HSE06 run on La1 Na2 Se4 Y1 (P2/m, no. 10), Sb_Se (next to 1 La, 3 Na and 2 Y), 1-in-16 replacement finished: calculated largest gap near E_F = 1.013 eV, calculated energy of the lowest unoccupied state relative to the highest occupied state = 0.595 eV, total spin magnetic moment of the cell = 1 μ_B, largest atomic spin magnetic moment = 0.488 μ_B
HISS run on Ag4 O4 S1 Te1 (P2₁3, no. 198), Si_S, 1-in-4 replacement finished: calculated largest gap near E_F = 1.440 eV, calculated energy of the lowest unoccupied state relative to the highest occupied state = 0.055 eV
rev-vdW-DF2 run on Cd3 S2 Te1 (Cm, no. 8), V_S[0] (site 1 of 4), 36 atoms/cell finished: calculated largest gap near E_F = 1.022 eV, calculated energy of the lowest unoccupied state relative to the highest occupied state = 1.022 eV
HSE06+D3(BJ) run on 3R-GaSe, Pt_Ga (site 1 of 2), 1-in-14 replacement (remark: doubtful) finished: calculated largest gap near E_F = 0.545 eV [measured: undoped GaSe (R3m): band gap 2.0 eV]